r2SCAN, at 300 K with vibrations gives gugiaite (BeCa2O7Si2) a volume at 300 K with vibrations by r2SCAN of 11.56 Å³ per atom. Experimentally, it has a volume of 11.50 Å³/atom (diffraction).

DFT-PBE gives D022 Al3V (uniaxially strained by +4.5% along [110]) a volume of 15 Å³/atom.

DFT (LDA) gives hexagonal B8MgSc3 (space group P6/mmm, #191) (remark: doubtful: it includes the strain energy of another functional's geometry) a formation energy of -0.7 eV/atom.

r2SCAN+rVV10 gives GdZn3P3 (space group P63/mmc) (remark: the magnetic order is undecided) a largest atomic moment of 6.98 μB, a magnetisation of 0.00 T and a lead of parallel spins over the best other order of -1 meV per magnetic atom.

DFT-PBE predicts that orthorhombic OsW (space group Pmma, #51) (spin-restricted) has a density of 20.38 g/cm³, a cohesive energy of 8.31 eV/atom and a states at Fermi level of 1.06 per eV per atom.

DFT-r2SCAN gives hexagonal Cu3KNa2Te3 (space group P-6m2, #187) an electronic permittivity of 7.20.

DFT-r2SCAN predicts that monoclinic Al7LiN10Si2 (space group P21, #4) has a density-of-states mass of the electrons of 0.35 mₑ, an electron mass in the lightest direction of 0.35 mₑ, an electron mass in the heaviest direction of 0.38 mₑ, an electrons' distance to the next band at their edge of 1.12 eV, a density-of-states mass of the holes of 5.97 mₑ and a hole mass in the lightest direction of 1.70 mₑ.

DFT-r2SCAN predicts that hexagonal LaZn5 (space group P6/mmm, #191) has a density of 7.22 g/cm³, an energy above competing phases of 1 meV/atom, a cohesive energy of 2.23 eV/atom and a states at Fermi level of 0.34 per eV per atom.

r2SCAN+U fit to orders predicts that triclinic Cr2F6Li (space group P1, #1) has a magnon bandwidth by the fit to orders of 20 meV, a Curie-Weiss temperature by the fit to orders of 63 K and a spin-wave stiffness by the fit to orders of 14 meV Å².

DFT-PBE predicts that c-BN (uniaxially strained by +2.4% along [110]) has a static dielectric constant of 7. Experiment gives unstrained BN (cubic, F-43m) a static permittivity of 7.1 (300 K, IR reflectivity).

DFT-r2SCAN gives RbNa2Mg2Sb4 (space group P4/nmm) a volume of 30 Å³/atom.

AM05 predicts that hcp Re (space group P63/mmc, #194) ((0001) in-plane biaxial strain of +2.4%) has a calculated band gap of 0.0 eV. When unstrained Re (P63/mmc) is measured, the band gap is 0 eV (a metal, no gap).

r2SCAN+U predicts that monoclinic Ba2CeO6U (space group C2/m, #12) has a volume of 17 Å³/atom.

DFT-HSE06 predicts that orthorhombic MgO4Sc2 (space group Imma, #74) has a calculated least direct gap of 6.15 eV.

DFT-r2SCAN gives monoclinic AsClHfO4 (space group C2/c, #15) a density of 4.88 g/cm³, an energy above competing phases of 28 meV/atom and a cohesive energy of 5.37 eV/atom.

r2SCAN+U gives tetragonal NiO4W (space group P-421m, #113) a volume of 11 Å³/atom. As measured, NiO4W (P2/c) has a volume of 10.65 Å³/atom (diffraction).